First-principles data

GGA-PBEsol predicts that ordered ZnGa0.5Al0.5 (C2/m) (at 4 GPa) has an atomic volume of 14.7 Å³ per atom.

r²SCAN+U gives LiTl3V2Cl9 (C2/m) an atomic volume of 24.1 Å³ per atom.

r²SCAN+rVV10 gives La2PS (P4/mmm) an atomic volume of 26.4 Å³ per atom.

r²SCAN+U gives Ti2V2O7 (P-1) an atomic volume of 10.5 Å³ per atom.

r²SCAN+U gives MgV4O10 (P-1) an atomic volume of 12.6 Å³ per atom.

r²SCAN predicts that Cu8O8(NO3) (Fmm2) has an atomic volume of 10.5 Å³ per atom.

PET-MAD-S 1.6+D3(BJ) (machine-learned potential) predicts that ZnAl2GeN4 (Pm) has an atomic volume of 10.8 Å³ per atom.

In the lab, GaBr3 (P21/c) shows a volume of 32.76 Å³/atom (diffraction). r²SCAN+D3 predicts that gallium bromide (P21/c) has an atomic volume of 32.4 Å³ per atom.